Calculated properties

| crystal | symmetry | functional | result | experiment |
|---|---|---|---|---|
| TaNiSi$_4$ | R$\bar{3}$m, #166 | DFT (r2SCAN) | minimum optical phonon frequency ω$_{min}$ at the Γ point (imaginary modes negative) 115.6 cm-1; mean coefficient of linear thermal expansion at T = 300 K 9.840 ppm/°C; linear thermal expansion coefficient perpendicular to the c axis at 300 K 11.53 ppm/°C; linear thermal expansivity along c at 300 K 6.459 ppm/°C; macroscopic Grüneisen parameter at 300 K 1.954; C$_p$ at 300 K 131.88 J/(mol K) | - |
| copper gallium sulfide (CuGaS2) | Cc, #9 | DFT (r2SCAN) | minimum optical phonon frequency ω$_{min}$ at the Γ point (imaginary modes negative) 76.15 cm-1; mean coefficient of linear thermal expansion at T = 300 K 8.881 ppm/°C; macroscopic Grüneisen parameter at 300 K 1.139; C$_p$ at 300 K 90.32 J/(mol K); absolute entropy at 298.15 K 116.96 J/(mol K) | CuGaS2 (I-42d): heat capacity 89.2 J/(mol K) (single crystal); CuGaS2 (I-42d): linear thermal expansion coefficient 8.83 10⁻⁶/K (295 K, quoted from Yamamoto et al. 1979) |
| lanthanum hafnate (La2Hf2O7) | C2/m, #12 | DFT (PBEsol) | minimum optical phonon frequency ω$_{min}$ at the Γ point (imaginary modes negative) 73.64 cm-1; orientationally averaged electronic relative permittivity ε$_r$,∞ 3.741; mean coefficient of linear thermal expansion at T = 300 K 0.327 ppm/°C; macroscopic Grüneisen parameter at 300 K 0.051; C$_p$ at 300 K 222.1 J/(mol K); absolute entropy at 298.15 K 266.3 J/(mol K) | La2Hf2O7 (Fd-3m): linear thermal expansion coefficient 8.76 10⁻⁶/K, heat capacity 229.4 J/(mol K) (298.15 K, adiabatic calorimetry), standard entropy 246.9 J/(mol K) (298.15 K, adiabatic calorimetry) |
| MgHfGa$_2$ | P4/mmm, #123 | DFT (r2SCAN) | minimum optical phonon frequency ω$_{min}$ at the Γ point (imaginary modes negative) 122.0 cm-1; mean coefficient of linear thermal expansion at T = 300 K 12.92 ppm/°C; linear thermal expansion coefficient perpendicular to the c axis at 300 K 15.95 ppm/°C; linear thermal expansivity along c at 300 K 6.877 ppm/°C; macroscopic Grüneisen parameter at 300 K 1.658; C$_p$ at 300 K 96.48 J/(mol K) | - |
| orthorhombic InGaAl3Sb5 | Imm2 | DFT (r2SCAN) | minimum optical phonon frequency ω$_{min}$ at the Γ point (imaginary modes negative) 42.34 cm-1; mean coefficient of linear thermal expansion at T = 300 K 4.483 ppm/°C; macroscopic Grüneisen parameter at 300 K 0.560; C$_p$ at 300 K 232.7 J/(mol K); absolute entropy at 298.15 K 363.4 J/(mol K) | - |
| Zr$_4$CN$_3$ | Cmmm, #65 | DFT (PBEsol) | minimum optical phonon frequency ω$_{min}$ at the Γ point (imaginary modes negative) 149.9 cm-1; mean coefficient of linear thermal expansion at T = 300 K 5.943 ppm/°C; macroscopic Grüneisen parameter at 300 K 1.726; C$_p$ at 300 K 157.44 J/(mol K); absolute entropy at 298.15 K 142.72 J/(mol K) | - |
| Cu$_2$MgSiS$_4$ | I$\bar{4}$2m, #121 | DFT (r2SCAN) | minimum optical phonon frequency ω$_{min}$ at the Γ point (imaginary modes negative) 91.95 cm-1; mean coefficient of linear thermal expansion at T = 300 K 7.850 ppm/°C; macroscopic Grüneisen parameter at 300 K 1.007; C$_p$ at 300 K 174.72 J/(mol K); absolute entropy at 298.15 K 218.08 J/(mol K) | - |
| RhPtNiAl3 | P4mm | PET-OMAD-S (machine-learned potential) | minimum optical phonon frequency ω$_{min}$ at the Γ point (imaginary modes negative) 79.18 cm-1; mean coefficient of linear thermal expansion at T = 300 K 12.95 ppm/°C; macroscopic Grüneisen parameter at 300 K 2.385; C$_p$ at 300 K 139.74 J/(mol K); absolute entropy at 298.15 K 177.54 J/(mol K) | - |
| LiPtIn$_2$ | Fm$\bar{3}$m, #225 | PET-OMAD-S (machine-learned potential) | minimum optical phonon frequency ω$_{min}$ at the Γ point (imaginary modes negative) 113.8 cm-1; mean coefficient of linear thermal expansion at T = 300 K 16.70 ppm/°C; macroscopic Grüneisen parameter at 300 K 2.088; C$_p$ at 300 K 96.96 J/(mol K); absolute entropy at 298.15 K 153.96 J/(mol K) | - |
| titanium aluminide (TiAl) | Pmma, #51 | DFT (r2SCAN) | minimum optical phonon frequency ω$_{min}$ at the Γ point (imaginary modes negative) 153.8 cm-1; mean coefficient of linear thermal expansion at T = 300 K 9.210 ppm/°C; macroscopic Grüneisen parameter at 300 K 1.425; C$_p$ at 300 K 46.00 J/(mol K); absolute entropy at 298.15 K 48.04 J/(mol K) | TiAl (L1_0, P4/mmm): linear thermal expansion coefficient 11 10⁻⁶/K; TiAl (P4/mmm): heat capacity 48.6 J/(mol K), standard entropy 52.3 J/(mol K) (298 K) |
| CdSb$_2$ | I4$_1$22, #98 | DFT (PBEsol) | minimum optical phonon frequency ω$_{min}$ at the Γ point (imaginary modes negative) 31.22 cm-1; mean coefficient of linear thermal expansion at T = 300 K 6.903 ppm/°C; macroscopic Grüneisen parameter at 300 K 0.547; C$_p$ at 300 K 73.44 J/(mol K); absolute entropy at 298.15 K 143.43 J/(mol K) | - |
| Hf$_2$NbAlC$_4$ | Pmmm, #47 | DFT (PBEsol) | minimum optical phonon frequency ω$_{min}$ at the Γ point (imaginary modes negative) 67.41 cm-1; mean coefficient of linear thermal expansion at T = 300 K 7.759 ppm/°C; macroscopic Grüneisen parameter at 300 K 2.096; C$_p$ at 300 K 152.64 J/(mol K); absolute entropy at 298.15 K 149.20 J/(mol K) | - |
| Ba2SSe | R-3m | PET-OMAD-S (machine-learned potential) | minimum optical phonon frequency ω$_{min}$ at the Γ point (imaginary modes negative) 71.13 cm-1; mean coefficient of linear thermal expansion at T = 300 K 15.25 ppm/°C; linear thermal expansion coefficient perpendicular to the c axis at 300 K 12.39 ppm/°C; linear thermal expansivity along c at 300 K 20.99 ppm/°C; macroscopic Grüneisen parameter at 300 K 1.554; C$_p$ at 300 K 99.28 J/(mol K) | - |
| ZrIrSb | F-43m | DFT (PBEsol) | minimum optical phonon frequency ω$_{min}$ at the Γ point (imaginary modes negative) 173.2 cm-1; orientationally averaged electronic relative permittivity ε$_r$,∞ 15.89; mean coefficient of linear thermal expansion at T = 300 K 6.394 ppm/°C; macroscopic Grüneisen parameter at 300 K 1.679; C$_p$ at 300 K 71.61 J/(mol K); absolute entropy at 298.15 K 100.65 J/(mol K) | - |
| TaWNbRu | F$\bar{4}$3m, #216 | DFT (PBEsol) | minimum optical phonon frequency ω$_{min}$ at the Γ point (imaginary modes negative) 149.2 cm-1; mean coefficient of linear thermal expansion at T = 300 K 5.787 ppm/°C; macroscopic Grüneisen parameter at 300 K 1.836; C$_p$ at 300 K 96.48 J/(mol K); absolute entropy at 298.15 K 130.52 J/(mol K) | - |
| CdAlSbSe | R3m, #160 | PET-OMAD-S (machine-learned potential) | minimum optical phonon frequency ω$_{min}$ at the Γ point (imaginary modes negative) 40.67 cm-1; mean coefficient of linear thermal expansion at T = 300 K 5.144 ppm/°C; linear thermal expansion coefficient perpendicular to the c axis at 300 K 7.426 ppm/°C; linear thermal expansivity along c at 300 K 0.579 ppm/°C; macroscopic Grüneisen parameter at 300 K 0.564; C$_p$ at 300 K 93.80 J/(mol K) | - |